* C1b MnNiSb: LAK vL 4.83 km/s, transverse speed of sound 2.73 km/s, θD 345 K [experiment: Debye temperature 312 K (bulk, from wave vector dependent scattering, inelastic neutron scattering)]
* fcc Ca: rev-vdW-DF2 vL 4.06 km/s, transverse speed of sound 2.12 km/s, θD 201 K [experiment: longitudinal speed of sound 4.39 km/s, transverse speed of sound 2.49 km/s, Debye temperature 230 K (fcc, low-temperature value)]
* amorphous Si77Zr18B5 oxynitride with 26% N: r2SCAN+rVV10 (remark: a learned potential made the glass) vL 6.42 km/s, vT 3.71 km/s
* hexagonal LuCo3B2 in P6/mmm: BLYP vL 6.06 km/s, transverse speed of sound 3.45 km/s, θD 512 K [experiment: Debye temperature 476 K (calorimetric, specific heat)]
* perovskite GdMnO3: RPBE vL 5.31 km/s, transverse speed of sound 2.88 km/s, θD 412 K [experiment: Debye temperature 474 K (orthorhombic, 300 K)]
* marcasite-type RuSb2: optB86b-vdW vL 5.09 km/s, transverse speed of sound 3.01 km/s, θD 353 K [experiment: Debye temperature 359 K (single crystal, calorimetric, specific heat)]
* SmPd2Al3 in P6/mmm: r2SCAN+rVV10 vL 5.56 km/s, transverse speed of sound 3.13 km/s, θD 397 K
* amorphous Si68Al26B6 oxynitride with 18% N: r2SCAN+rVV10 (remark: a learned potential made the glass) vL 7.03 km/s, vT 4.12 km/s
* berthierite (FeSb2S4): rVV10 vL 4.21 km/s, transverse speed of sound 2.33 km/s, θD 278 K [experiment: Debye temperature 247 K (orthorhombic berthierite, ceramic, calorimetric, heat capacity below 6 K)]